Calculated properties

[hybrid DFT (HSE06)] molybdenite (MoS2) [P63/mmc, hexagonal], (N_S + Se_S) complex: total magnetic moment in charge state 0 = 1 μB
[DFT (PBEsol)] Ag5Al [P-3m1], (11-20) surface, 8.7 Å film: theoretical E_gap = 0.00 eV
[hybrid DFT (HSE06)] Ca5Ge3O11 [P-1, triclinic], Ge 3d5/2 core level: BE relative to the VBM = 28.25 eV
[r2SCAN+rVV10 with HSE06 band edges] CsAg5Te3 [P42/mnm], interstitial H, in the growth that favours it most: defect formation enthalpy with the Fermi energy at midgap = 1.48 eV
[DFT (r2SCAN)] Mn3Nb8O16 [P-1, triclinic]: highest magnetic moment on any atom = 4.03 μB, volume magnetization μ0M = 0.00 T, energetic preference for ferromagnetism over the lowest-lying alternative ordering = -23 meV per magnetic atom
[DFT (r2SCAN)] La4Zn3Ga [R-3m]: electronic density of states near the Fermi level (within about 0.2 eV) = 1.057 states/eV per atom
[PET-MAD-S 1.6 (machine-learned potential)] TiTaGaC [P-3m1, trigonal]: elastic stiffness constant C44 = 123.5 GPa, ν_VRH = 0.225, polycrystalline longitudinal sound velocity = 5.680 km s⁻¹, vt (polycrystal) = 3.383 km s⁻¹, elastic Debye temperature θD = 464.0 K
[DFT (r2SCAN)] Ti4Al2O [P-3m1]: volume = 14.6 Å³ per atom
[DFT (r2SCAN)] CaMnRhSi2 [I-4m2]: plasma frequency ωp = 3.66 eV, rms band velocity at the Fermi level = 4.92 ×10⁵ m/s, ρ0 × λ = 18.9 ×10⁻¹⁶ Ω m², lowest free-carrier plasma energy = 3.60 eV, maximum plasma frequency = 3.69 eV, resistivity scaling figure of merit ρλ for the best axis = 17.7 ×10⁻¹⁶ Ω m²
[r2SCAN+rVV10 shifted to the HSE06 gap] CsZn2ScBr8 [R-3, rhombohedral]: n(0) = 1.91, high-frequency dielectric constant = 3.65, RI at 589 nm = 1.97, birefringence Δn at long wavelengths = 0.008, 589 nm birefringence = 0.010, Abbe number = 22
[DFT (r2SCAN)] YNi2B2C [I4/mmm, tetragonal]: plasma frequency along the a axis = 4.9 eV, ωp (E ∥ c) = 4.4 eV; vs observed: plasma energy = 4.25 eV (by reflectance and electron energy loss), plasma energy = 4.25 eV (reflectance and EELS)
[HSE06+SOC] α-SnO: conduction-band effective mass = 0.28 m0
[DFT (r2SCAN)] Li2Pd3P [R-3m, rhombohedral]: L* = 73, a* = -4, CIELAB b* = 0.00, chroma C* = 4
[DFT (r2SCAN)] CaZnPb [P63/mmc]: number of electrons in occupied 3d states per Zn atom = 10, Zn 3d-band center vs. EF (occupied states) = -8.01 eV, number of electrons in occupied 6s states per Pb atom = 1.8, Pb 6s-band center vs. EF (occupied states) = -9.32 eV, number of electrons in occupied 6p states per Pb atom = 4.3, Pb 6p-band center vs. EF (occupied states) = -2.43 eV
[MS2] Ge3Sn8C [P3m1, trigonal], -3% (0001) biaxial strain: electronic density of states near the Fermi level (within about 0.4 eV) = 0.195 states/eV per atom
[DFT (r2SCAN)] orthorhombic W2C: K0 = 353 GPa
[r2SCAN+rVV10] P-3m1 HfS2(0001) on Fd-3m Ge(111): work of separation = 0.56 J/m², shortest interfacial contact distance = 2.62 angstrom, interface dipole potential step ΔV = 0.61 eV
[DFT (r2SCAN)] ScPt9Sn2 [P4/mmm, tetragonal]: formation energy from the elements = -0.64 eV atom⁻¹
[DFT (r2SCAN)] La2Au3InGa4 [P-4m2]: average atomic basin volume of lanthanum from Bader analysis = 22.9 Å³, average atomic basin volume of gold from Bader analysis = 26.0 Å³, average atomic basin volume of indium from Bader analysis = 21.8 Å³, average atomic basin volume of gallium from Bader analysis = 16.9 Å³
[DFT (r2SCAN)] LiTiRhSn [F-43m, cubic], lattice fixed to that of LiZrRhSn: conduction-band effective mass = 0.97 m0
[r2SCAN+rVV10] CsTlSb [P-1, triclinic]: real part of the dielectric function at 633 nm = 11, optical dielectric constant (imaginary part, 633 nm) = 5.1
[r2SCAN+rVV10] RbV3Sb5 [P6/mmm]: zz component of the Rb electric-field-gradient tensor in its principal axis system = 0.95 ×10²¹ V/m², quadrupole asymmetry parameter for rubidium = 0.29, magnitude of the Rb quadrupole coupling constant = 3.07 MHz, highest NQR transition frequency for Rb = 1.56 MHz, zz component of the V electric-field-gradient tensor in its principal axis system = -6.23 ×10²¹ V/m², quadrupole asymmetry parameter for vanadium = 0.53
[r2SCAN+rVV10 shifted to the HSE06 gap] Fr2TlSbI6 [Fm-3m, cubic]: n(0) = 2.66, high-frequency dielectric constant = 7.07, RI at 589 nm = 3.15, optical absorption edge at 1 μm⁻¹ (direct transitions only) = 1.02 eV, theoretical offset of the absorption onset above the band gap = 0.04 eV, optical absorption edge at 10 μm⁻¹ (direct transitions only) = 1.83 eV
[hybrid DFT (HSE06)] PrPaC2 [R-3m, rhombohedral]: ρ_calc = 9.25 g cm⁻³, decomposition energy (negative if stable) = 55 meV per atom
[hybrid DFT (HSE06)] Eu2W3O12 [C2/c], (010) surface, ending in 4 O over 2 O, from the bulk band edges: E_vac − E_VBM = 8.82 eV
[r2SCAN with HSE06 band edges] LiGaSi2O6 clinopyroxene [C2/c, monoclinic], point defect Li_Ga (remark: The perfect crystal gains by a distortion that a defect or a carrier set off in another calculation, so it is probably unstable at 0 K, and these numbers are for the undistorted form): number of unpaired electrons per defect of charge +1 = 1, number of unpaired electrons per defect of charge -1 = 1, number of unpaired electrons per defect of charge -2 = 0.00
[DFT (r2SCAN)] FeNi12Sb3 [P4/mmm, tetragonal]: worst-axis ρ0λ = 18.2 ×10⁻¹⁶ Ω m², spin polarization of the current = 47 %
[r2SCAN+rVV10] 2D heterostructure MoSi2N4/ZrSeS: interfacial binding energy (Eb) = 16.65 meV/Å², interlayer separation = 3.282 angstrom, potential step due to the interface dipole = -0.104 eV
[DFT (r2SCAN)] Fe2Pt2Cu3 [C2/m, monoclinic]: electronic density of states N(EF) with SO coupling = 0.46 per eV per atom, cohesive energy with SOC = 4.59 eV atom⁻¹
[DFT (r2SCAN)] Sc3Ag4Ge4 [Immm, orthorhombic]: electronic density of states at the Fermi level N(EF) = 0.26 per eV per atom
[DFT (r2SCAN)] YGaTeO6 [P-31c, trigonal]: rms displacement of O along c at 298 K = 0.079 angstrom, root mean square atomic displacement (O, ⊥ c, 298 K) = 0.075 angstrom
[DFT (r2SCAN)] La2RhSn8 [P4/mmm, tetragonal]: elastic constant C11 = 110 GPa, elastic constant C12 = 47.4 GPa, elastic constant C13 = 47.4 GPa, elastic constant C33 = 110 GPa, elastic constant C44 = 35.0 GPa, elastic constant C66 = 41.0 GPa